At the a dielectric-dependent hybrid + spin-orbit coupling level, β-Al0.75Ga1.25O3/β-Al0.25Ga1.75O3 on β-Al0.25Ga1.75O3(010) (remark: this method failed a lab check: barrier for holes) shows a VBM of the first layer relative to the second layer of -0.004 eV.
At the r2SCAN with HSE06's shift level, B–Si–O glass (23.5 at.% B, 13.8 at.% Si and 62.8 at.% O) (remark: a learned potential made the glass) shows a calculated Tauc-plot optical bandgap of 8.201 eV and an index of refraction (n) for 633 nm light of 1.478.
At the r²SCAN level, cubic MnLiNa<sub>2</sub>H<sub>6</sub> in Fm-3m shows a mass per unit volume of 2.04 g/cm^3, an energy above the lowest-energy combination of other phases of 5 meV atom⁻¹ and a crystal binding energy relative to isolated atoms of 2.34 eV/atom.
At the r²SCAN level, a (110)-oriented surface of tetragonal GaHg<sub>2</sub>CuS<sub>4</sub> in I-42m shows a surface energy σ of 0.37 J/m2.
At the HSE06 with spin-orbit coupling where it matters, averaged at 300 K, over all directions level, tetragonal SnZnCuAgTe<sub>4</sub> in I-4 (carriers: holes) shows a direction-averaged hole mass from HSE06 of 0.42 mₑ.
According to r²SCAN, LiCeCu2P2 in P-3m1 has a plasma energy of 1.19 eV, a root-mean-square Fermi velocity of 1.79 ×10⁵ m/s, a product of electrical resistivity ρ and carrier mean free path λ of 115 ×10⁻¹⁶ Ω m², a lowest free-carrier plasma energy of 1.01 eV, a largest intraband plasma frequency of 1.48 eV and an electrical resistivity times electron mean free path (ρ·λ) for transport along the best axis of 92.8 ×10⁻¹⁶ Ω m².
At the PBEsol level, orthorhombic PbCu<sub>2</sub>BeSe<sub>4</sub> in Ama2 shows a formation energy from the elements of -0.30 eV/atom.
At the r²SCAN level, MgPtAu2O4 in P2/m shows an elastic modulus c<sub>46</sub> of -3.0 GPa.
At the HSE12 level, CuSnO2 in C2/m (-4.5% biaxial strain in the (010) plane) shows a maximum atom-resolved spin moment of 0.734 μB.
According to r2SCAN+rVV10, monoclinic IrLa<sub>6</sub>Se<sub>5</sub> in C2/m (remark: metallic, and in good metals electrons carry most of the heat) has a longitudinal elastic wave velocity (v<sub>l</sub>) of 3.91 km s⁻¹, a transverse sound velocity of 2.09 km s⁻¹, an average sound velocity of 2.34 km s⁻¹, a θ<sub>D</sub> of 228 K and a lower limit of lattice thermal conductivity of 0.49 W/mK.
At the LDA level, rhombohedral CdSbSe<sub>3</sub> in R-3 shows a Voigt–Reuss–Hill shear modulus of 13.95 GPa, a modulus of elasticity (Hill average) of 36.32 GPa, an elastic modulus C<sub>11</sub> of 78.19 GPa, an elastic modulus C<sub>12</sub> of 29.52 GPa and an elastic modulus C<sub>13</sub> of 14.98 GPa.
According to r²SCAN, ScGe on c-BN(110) has a γ<sub>int</sub> of 2.39 J/m2.
At the r²SCAN level, a (11-20)-oriented surface of ATO-type AlPO<sub>4</sub> (top layer O, then AlPO) shows an energy of filled surface states above the top of the valence band of 0.18 eV and an average surface stress (f<sub>xx</sub> + f<sub>yy</sub>)/2 (positive in tension) of -0.1 N/m.
According to r²SCAN, monoclinic Ag<sub>2</sub>PtBa<sub>4</sub> in C2/m has an elastic modulus c<sub>44</sub> of 14.5 GPa, an elastic modulus c<sub>55</sub> of 12.2 GPa, an elastic modulus c<sub>66</sub> of 12.5 GPa, an elastic modulus c<sub>15</sub> of -1.7 GPa, an elastic modulus c<sub>25</sub> of 0.8 GPa and an elastic modulus c<sub>35</sub> of -1.3 GPa.
At the PBE0 level, C on N's site next to Si on N's site in β-Si3N4 in P63/m (remark: the host may rearrange around C_N–Si_N(+4); C_N–Si_N(+4) may not be converged; the host may rearrange around C_N–Si_N(+2)) shows a transition level (4+/2+) above E<sub>v</sub> of 0.43 eV.
At the r²SCAN level, a (100)-oriented surface of orthorhombic Sn<sub>2</sub>InPt<sub>6</sub>Ni<sub>3</sub>Sb<sub>6</sub> in Cmcm shows a H adsorption energy (r2SCAN) of -0.44 eV, a S adsorption energy (r2SCAN) of -0.73 eV and a hydrogen adsorption energy minus sulfur adsorption energy with the r2SCAN meta-GGA functional of 0.29 eV.
According to HSE06 + spin-orbit coupling, holes in AgAlS2 in P3m1 has a thermoelectric power (TEP) at 300 K with doping of 1e+18 per cubic centimetre of 638 μV K⁻¹, a thermoelectric power (TEP) at 300 K with doping of 1e+19 per cubic centimetre of 440 μV K⁻¹, a thermoelectric power (TEP) at 300 K with doping of 1e+20 per cubic centimetre of 248 μV K⁻¹ and a thermoelectric power (TEP) at 300 K with doping of 1e+21 per cubic centimetre of 90 μV K⁻¹.
According to r²SCAN, tetragonal Ir<sub>4</sub>TiY<sub>2</sub>Si<sub>3</sub> in P-4m2 has a nearest-neighbour Ir–Si distance of 2.40 Å, a nearest-neighbour Ti–Ir distance of 2.51 Å and a nearest-neighbour Y–Si distance of 3.10 Å.
According to r²SCAN, CrB-type YSi has a net magnetization of 0.00 μ_B/atom.
At the r²SCAN level, ZrVRu2 in Fm-3m shows a PDOS(E<sub>F</sub>) of zirconium 4d orbitals per eV per atom of Zr of 0.21, a PDOS(E<sub>F</sub>) of vanadium 3d orbitals per eV per atom of V of 0.96 and a PDOS(E<sub>F</sub>) of ruthenium 4d orbitals per eV per atom of Ru of 0.39.
At the r²SCAN level, Sc6P3SeS2 in C2/m shows an Im ε<sub>inter</sub> at ħω = 0.5 eV of 3.4, an Im ε<sub>inter</sub> at ħω = 0.75 eV of 2.9, an Im ε<sub>inter</sub> at ħω = 1 eV of 6.3, an Im ε<sub>inter</sub> at ħω = 1.25 eV of 3.0, an Im ε<sub>inter</sub> at ħω = 1.5 eV of 2.2 and an Im ε<sub>inter</sub> at ħω = 2 eV of 4.1.
At the PBEsol level, rhombohedral NbGaSrBaO<sub>6</sub> in R-3m (2/2 superlattice) (remark: doubtful) shows a reciprocal of the direction-averaged inverse hole effective mass of 1.224 mₑ.
According to PBEsol, LaNbO4 in I41/a has a calculated minimum direct band gap of 4.253 eV. In the lab, LaNbO4 (monoclinic fergusonite, C2/c) shows a band gap of 4.35 eV (powder, UV-vis diffuse reflectance).
According to r2SCAN+D3(BJ), monoclinic Ag<sub>2</sub>YLaTe<sub>4</sub> in P2<sub>1</sub> has a reciprocal of the direction-averaged inverse hole effective mass of 0.467 mₑ.